1. ZnPd6Sb2 in No. 189: r2SCAN energy above hull 25 meV/atom, cohesive energy 3.92 eV/atom, states at Fermi level 0.30 per eV per atom, unenhanced Sommerfeld coefficient 6.48 mJ/(mol K²), density 10.64 g/cm³, formation energy with spin-orbit coupling -0.450 eV/atom
2. Sn2Zn2Mg2La in No. 166: r2SCAN energy above hull 119 meV/atom, cohesive energy 2.74 eV/atom, states at Fermi level 0.26 per eV per atom, unenhanced Sommerfeld coefficient 4.27 mJ/(mol K²), density 5.76 g/cm³, formation energy with spin-orbit coupling -0.337 eV/atom
3. Cu5Pt4Co3 in No. 156: PBEsol+DMFT electronic heat capacity coefficient γ 109.22 mJ/(mol K²)
4. CaFe2O4-type magnesium aluminum oxide (MgAl2O4): r2SCAN volume at 300 K 8.68 Å³/atom, density at 300 K 3.89 g/cm³, static bulk modulus 215 GPa, bulk modulus at 0 K 208 GPa, bulk modulus at 300 K 205 GPa, heat capacity at constant pressure at 300 K 120.4 J/(mol K); vs experiment: bulk modulus = 213 GPa (calcium ferrite type, equation-of-state fit, K' fixed to 4); MgAl2O4 (Fd-3m): volume = 9.42 Å³/atom (diffraction), heat capacity = 115.9 J/(mol K) (298.15 K, evaluated compilation); MgAl2O4 (spinel, Fd-3m): density = 3.58 g/cm³ (transparent ceramic)
5. olivine-type nickel(III) phosphate (NiPO4): r2SCAN+U isochoric heat capacity (50 K) 9.6 J/(mol K), isochoric heat capacity (100 K) 36.0 J/(mol K), isochoric heat capacity (200 K) 76.2 J/(mol K), isochoric heat capacity (298 K) 100.2 J/(mol K), isochoric heat capacity (600 K) 131.4 J/(mol K), isochoric heat capacity (1000 K) 142.2 J/(mol K)
6. Pd2Ni in No. 139: r2SCAN energy above hull 4 meV/atom, cohesive energy 4.30 eV/atom, states at Fermi level 0.84 per eV per atom, unenhanced Sommerfeld coefficient 5.97 mJ/(mol K²), density 11.03 g/cm³
7. niobium subcarbide in No. 164: r2SCAN electron phonon coupling lambda 0.21, three lowest branches share of lambda 52 %, superconducting temperature 0.00 K, superconducting temperature anisotropic 0.00 K, Sommerfeld coefficient with phonon enhancement 2.1 mJ/(K² mol of formula units), states of both spins at Fermi level 0.24 per eV per atom; vs experiment: Nb2C (orthorhombic): Sommerfeld coefficient = 0.84 mJ/(mol K²) (low-temperature specific heat)
8. platinum diarsenide (PtAs2) in No. 205: r2SCAN vibrational entropy (50 K) 5.7 J/(mol K), vibrational entropy (100 K) 24.9 J/(mol K), vibrational entropy (200 K) 61.8 J/(mol K), vibrational entropy (298 K) 88.5 J/(mol K), vibrational entropy (600 K) 138.6 J/(mol K), vibrational entropy (1000 K) 176.4 J/(mol K)